Computed values

- Cu2 P1 (space group Fm3̄m): DFT-LDA (remark: without LO-TO splitting) top optical phonon 304 cm⁻¹
- O10 Ta3 V1 (space group P1): GGA-PBEsol longitudinal speed of sound in a polycrystal 5.286 km/s, transverse speed of sound in a polycrystal 2.966 km/s, elastic Debye temperature 435.1 K
- Cr1 Pd6 Pt2 (space group P1̄): r2SCAN meta-GGA states at the Fermi level 1.40 per eV per atom
- Al1 Co1 Mn2 (space group F4̄3m), Cu at infinite dilution: r2SCAN meta-GGA (remark: it replaces Co) heat of solution at saturation 0.13 eV, change of volume 4.9 Å³ per solute atom
- chalcopyrite silver gallium selenide: GGA-PBEsol volume 24.3 Å³ per atom [measured: volume 24.26 Å³/atom (diffraction)]
- Bi1 S3 Sc1 (space group P2₁/m), at 600 K: r2SCAN+rVV10 median free path (heat carriers) 12 nm, median speed (heat carriers) 2.1 km/s, median lifetime (heat carriers) 6.9 ps
- Ag5PdTe6 (space group C2/m): r2SCAN+rVV10 plasma frequency 4.20 eV, rms Fermi velocity 5.79 ×10⁵ m/s, resistivity times mean free path 17.4 ×10⁻¹⁶ Ω m², lowest plasma frequency 3.32 eV, highest plasma frequency 4.92 eV, resistivity times mean free path along best axis 13.4 ×10⁻¹⁶ Ω m²
- C1 Co1 In2 La6 (space group R3̄): r2SCAN meta-GGA net moment 0.00 μB per atom
- cadmium sulfite (CdSO₃) (space group R3̄): r2SCAN meta-GGA bulk modulus 58 GPa
- Mg3 O4 Zn1 (space group Cm), lithium replacing magnesium (Li_Mg), site 2a at 0.25 0 0.92: r2SCAN with HSE06 band edges (remark: further charges may be stable) unpaired electrons (charge 0) 1, unpaired electrons (charge -1) 0.00
- CaLaMnRuO6 (space group Pc): r2SCAN+U electron mass (at 18° from the normal to the ab plane) 0.48 m_e, electron mass (along b) 0.90 m_e, electron mass (at 18° from a) 3.3 m_e
- Cr2 Er1 O8 Tl1 (space group P3̄m1): r2SCAN meta-GGA volume 17.7 Å³ per atom
- C4 Co1 Li1 O4 (space group P4̄3m): r2SCAN meta-GGA electrons per atom (filled shells, Co 3d) 7.7, band centre from the valence band top (filled shells, Co 3d) -1.65 eV, electrons per atom (filled shells, C 2p) 2.2, band centre from the valence band top (filled shells, C 2p) -5.21 eV, electrons per atom (filled shells, O 2p) 4.6, band centre from the valence band top (filled shells, O 2p) -6.35 eV
- Hf2CS MAX phase (space group P63/mmc): r2SCAN meta-GGA bulk modulus 184 GPa
- Ga2SbAs (space group I-42d), Si on Ga's site, in the growth that favours it most: r2SCAN+rVV10 with HSE06 band edges formation energy with Fermi level at valence band top (charge +1) 0.19 eV, formation energy with Fermi level at valence band top (charge 0) 1.25 eV, formation energy with Fermi level at valence band top (charge -1) 2.83 eV
- Pt4 S1 Se9 W1 (space group P3m1): r2SCAN+rVV10 density of states within about 0.4 eV of the Fermi level 0.209 states/eV per atom
- Cs1 N6 Rb1 (space group I422): r2SCAN shifted to the HSE06 gap onset of direct absorption at 1 per μm 5.73 eV, calculated onset above band gap 0.22 eV, onset of direct absorption at 10 per μm 5.83 eV, direct absorption at 589 nm 0.00 per μm, efficiency of an ideal solar cell 0.5 μm thick by direct absorption 0.0 %
- diamond-cubic Ge (space group Fd-3m), N on Ge's site next to Sn on Ge's site: r2SCAN meta-GGA lowest energy found relative to the nearest pair (charge +1, 4.01 Å apart) 0.46 eV, lowest energy found relative to the nearest pair (charge +1, 4.71 Å apart) 0.57 eV, lowest energy found relative to the nearest pair (charge +1, 5.68 Å apart) 0.53 eV
- Cs1 Rb1 Sc2 Se4 (space group P6̄m2): PET-MAD-S 1.6 (machine-learned potential) shear modulus (Hill average) 26.66 GPa, Young's modulus (Hill average) 65.62 GPa, elastic constant C11 76.11 GPa, elastic constant C12 23.28 GPa, elastic constant C13 21.50 GPa, elastic constant C33 80.86 GPa
- Ag1 Mg1 Sr4 (space group P4/mmm), on the lattice of Ca4MgAg: AM05 density of states within about 0.2 eV of the Fermi level 0.906 states/eV per atom
- ThTc (space group Cmcm): r2SCAN meta-GGA (remark: the magnetic order is undecided) largest atomic moment 0.25 μB, magnetisation 0.07 T, size of the spin polarisation at Fermi level 13 %, lead of parallel spins over the best other order 0.0 meV per magnetic atom
- Rh6 Sc5 Sn1 (space group Immm): r2SCAN meta-GGA interband ε2 (3 eV) 8.1, interband ε2 (5 eV) 14
- CsIr2As2 (space group I4/mmm): r2SCAN meta-GGA field gradient Vzz (Cs) -9.52 ×10²¹ V/m², field gradient's asymmetry (Cs) 0.00, quadrupole coupling size (Cs) 0.790 MHz, highest NQR line (Cs) 0.169 MHz, field gradient Vzz (As) -7.29 ×10²¹ V/m², field gradient's asymmetry (As) 0.00
- Ca2 Cu1 In1 O3 S1 (space group P4/nmm), on the lattice of Sr2CuInO3S: r2SCAN meta-GGA onset of strong absorption (10 per μm) 2.995 eV, reflectance at 589 nm 17.16 %, refractive index at 589 nm 2.395, extinction coefficient at 589 nm 0.195, refractive index at 193 nm 2.450, extinction coefficient at 193 nm 1.502
- InGa2 (space group Imma): r2SCAN meta-GGA (remark: elastically unstable) elastic constant (C44) -20.1 GPa, elastic constant (C55) 13.0 GPa, elastic constant (C66) 1.5 GPa
- B1 C1 Zr2 (space group Amm2): rev-vdW-DF2 calculated band gap 0.00 eV
- As2 Mg1 (space group I4₁22), silicon replacing arsenic (Si_As), in the growth that favours it most: r2SCAN with HSE06 band edges formation energy with Fermi level at valence band top (charge +3) 1.76 eV, formation energy with Fermi level at valence band top (charge +2) 1.67 eV, formation energy with Fermi level at valence band top (charge +1) 1.52 eV, formation energy with Fermi level at valence band top (charge 0) 1.94 eV, formation energy with Fermi level at valence band top (charge -1) 2.59 eV
- Y2FeNiGe4 (space group Amm2): DFT-LDA density of states within about 0.2 eV of the Fermi level 0.643 states/eV per atom
- SrZnCu2As2 (space group P-3m1): BEEF-vdW energy of formation -0.39 eV per atom
- Na2MnCrTe4 (space group P2/m): r2SCAN+rVV10 states at the Fermi level 0.27 per eV per atom
- Co1 Fe7 (space group P2/m): r2SCAN meta-GGA elastic constant (C46) -37.2 GPa
- ScMg16Al12 (space group I-43m): r2SCAN meta-GGA unscreened plasma energy of free electrons 3.98 eV, lowest plasmon 13.14 eV, plasmonic quality −ε1/ε2 at 633 nm 1.2, sunlight absorbed by an opaque piece 20 %, daylight through a 10 nm film 12 %, mean interband ε2 from 800 to 2500 nm 78